Computed values

[r2SCAN] Ca2 P2 S6 (space group P21/c): density = 2.50 g/cm³, energy above competing phases = -126 meV/atom, cohesive energy = 4.11 eV/atom
[r2SCAN+U] Na4Cu(P3O9)2·4H2O (space group P-1): volume = 10.8 Å³ per atom [experiment: volume 11.05 Å³/atom (diffraction)]